Computed values

formula; space group; case; method; cell volume per atom [Å^3/atom]; experimental value
InMnY3S7; P6_3; -; DFT (r2SCAN); 21.7; -
tetragonal BaO2; I4/mmm; -; revPBE+D3; 16.8; volume 16.33 Å³/atom (diffraction)
In3CdZn2Sr3Ba3; Imm2; -; r2SCAN+D3(BJ); 34.0; -
Fe2AsTe3; Pm; -; DFT (r2SCAN); 20.3; -
OsBi2O6; C2/c; -; DFT (r2SCAN); 13.0; -
CrF3; R-3c; -; revPBE; 13.3; -
Ba3FeTa2O9; P-3m1; -3% biaxial strain in the (0001) plane; CHGNet 0.3.0 (machine-learned potential); 13.9; -
Ga4NP2As; Cm; -; hybrid DFT (HSE06); 18.3; -
Ho6MgFeNi8Sb8; F-43m; -; DFT (r2SCAN); 20.1; -
InBSb2; P-4m2; -1.6% uniaxial strain along [001]; DFT (LDA); 24.3; -
Cd5Sr; F-43m; -; DFT (LDA); 22.9; -
InTi2Sb3; P-4m2; -; DFT (r2SCAN); 21.9; -
ZnRuLa; P2_1/c; -; DFT (r2SCAN); 21.2; -
SrAu2GaGe; P4/nmm; -; DFT (r2SCAN); 21.3; -
Bi5Hf3Cs; P6/mmm; -; DFT (r2SCAN); 34.2; -
MgTeO4; P2/c; -; r2SCAN+rVV10; 10.9; -
ordered Mg0.25Zn0.75Pt; I4/mmm; +1.2% biaxial strain in the (100) plane; PET-OMAD-S (machine-learned potential); 14.4; -
Ag5BiSeS3; P21; -; r2SCAN+rVV10; 20.4; -
Co2PuSi2; I4/mmm; -; DFT (r2SCAN); 14.7; -
L12 Pt3V; -; -1.5% uniaxial strain along [001]; DFT-PBEsol; 14.4; unstrained Pt3V (Pm-3m): volume 14.49 Å³/atom (diffraction)
Li2HPS4; P1; -3% uniaxial strain along [100]; hybrid DFT (HSE06); 19.0; -
Ga4As3Bi; P-43m; -; DFT-PBEsol; 25.0; -
MoNbZrS5; P1; -; r2SCAN+rVV10; 18.8; -
Ag24S8ClF7; R3; -; DFT (r2SCAN); 19.1; -